[r²SCAN] 2H-AlP: electron density of states mass = 1.1 m_e, effective density of conduction states at 300 K = 2.9e+19 per cm³, distance to the next conduction band = 0.72 eV, hole mass = 0.96 m_e, hole density of states mass = 1.5 m_e, effective density of valence states at 300 K = 4.8e+19 per cm³
[r2SCAN+rVV10] TiC(100) contact to monolayer SnSe: unrelaxed work of separation = 0.867 J/m², spacing = 2.79 Å, work function of the contact = 4.61 eV, change of vacuum level on adding the sheet = -0.402 eV
[MACE-MPA-0 (machine-learned potential)] ZnIn2S2Te2 (space group P1): elastic Debye temperature = 194.1 K
[r²SCAN] Fe2 Pt5 Rh1 (space group Pbam, #55): site moments (Fe) = 3.54 μB, site moments (Rh) = 0.85 μB
[r²SCAN] Nb1 Pt4 Zr1 (space group C2/m, #12): quadrupole coupling size (Nb) = 11.6 MHz, highest NQR line (Nb) = 1.89 MHz
[r2SCAN shifted to the HSE06 gap] B9 Ba3 In1 O18 (space group P63/m, #176): refractive index at long wavelengths = 1.68, electronic permittivity = 2.81, refractive index at 589 nm = 1.69, birefringence at long wavelengths = 0.083, birefringence at 589 nm = 0.086, Abbe number = 69
[PET-OMAD-S (machine-learned potential)] H5 Ir1 Sr2 (space group I4mm, #107), +3.6% uniaxial strain along [001] (remark: without LO-TO splitting): highest zone-center phonon frequency = 1920 cm-1
[r²SCAN] Bi2 Ge2 Mn1 Ni1 O12 Sr2 (space group Cc, #9): lead of the best altermagnetic order over the best other = -5.0 meV per magnetic atom
[r2SCAN+U] Fe1 Ni8 O16 Zn7 (space group R-3m, #166): density = 6.79 g/cm³, energy above competing phases = 65 meV/atom
[r2SCAN+U] F8 Np1 Sr1 Tl2 (space group Pmmm, #47): net magnetic moment = 0.25 μB/atom
[r2SCAN+rVV10] 3R graphite (C): mean linear thermal expansion at 300 K = 7.4 ppm/K, fully quasi harmonic thermal expansion at 300 K = 8.6 ppm/K, mean Gruneisen parameter at 300 K = 0.51, thermal pressure at 300 K = 0.81 MPa/K, zero point swelling = 0.98 % of volume, volume at 300 K = 8.87 Å³/atom; vs measured: volume 8.74 Å³/atom (diffraction); C (Fd-3m): linear thermal expansion coefficient 1 10⁻⁶/K (293 K, selected literature value); C (diamond, Fd-3m): Grüneisen parameter 1.1 (derived from expansion, compressibility and heat capacity)
[HSE06 + SOC] Cu2 Mg1 Se4 Sn1 (space group I-42m, #121): undoped carriers of each sign (600 K) = 2.9e+15 per cm³, undoped carriers of each sign (900 K) = 1.2e+17 per cm³